Q: What does HSEsol give for TiNa2N2 (space group Ibam)?
A: The volume is 14.3 Å³ per atom.

Task: estimate the DFT-LDA result for a substitutional aluminum impurity in white tin (Sn) (Al doping level: 12.5%).
Answer: electronic density of states near the Fermi level (within about 0.4 eV) 0.454 states/eV per atom

Q: What does r²SCAN give for CeOF (space group P4/nmm)?
A: The volume is 15.5 Å³ per atom.

Task: estimate the r²SCAN result for a neutral titanium vacancy in TiZrHfN3 (space group P3m1) (supercell of 24 atoms).
Answer: electronic density of states near the Fermi level (within about 0.4 eV) 0.285 states/eV per atom

Q: What does GGA-PBEsol give for rock-salt BaTe (uniaxial [110] strain of +1.5%, laterally clamped)?
A: The direction-averaged hole mass mh (harmonic mean) is 0.368 m_e, the total energy per atom referenced to zero strain is 1.434 meV per atom and the σ (uniaxial, tension positive) is 0.790 GPa.

Experimentally, CaZn2Sb2 (P-3m1) has a = 4.434, c = 7.449 Å (trigonal CaAl2Si2 type, 173 K, single crystal x-ray diffraction).
Q: What does r²SCAN give for CaZn2Sb2 (space group P-3m1)?
A: The a is 4.441 angstrom, the unit cell dimension c is 7.462 angstrom, the ρ_calc is 5.398 g/cm³, the mean nearest-neighbour distance is 2.794 angstrom, the smallest first-neighbour distance of calcium is 3.210 angstrom and the maximum first-shell Ca–neighbour separation r_max is 3.210 angstrom.

Task: estimate the r²SCAN result for SnHgLi2Se4 (space group I-42m).
Answer: volume 26.2 Å³ per atom

Task: estimate the GGA-PBE result for the (11-20) surface of YLuSe2F2 (space group R-3m) (6.1 Å film).
Answer: E_vac − E_VBM 4.85 eV

Q: What does PBE+U give for IrNiSr2O6 (space group C2/m)?
A: The volume is 12.6 Å³ per atom.

Task: estimate the linear response in PBEsol result for ZnPt2Ge3 (space group P-4m2).
Answer: λe-ph 0.47

Q: What does r²SCAN give for L12 Ir3Ti (space group Pm-3m)?
A: The ρ_calc is 18.09 g/cm³, the decomposition energy ΔEd (compound minus competing phases) is -106 meV per atom and the DOS at the Fermi level is 0.67 per eV per atom.

Q: What does r2SCAN+rVV10 give for Cs2CaGeI6 (space group Amm2)?
A: The E_f is -1.37 eV atom⁻¹.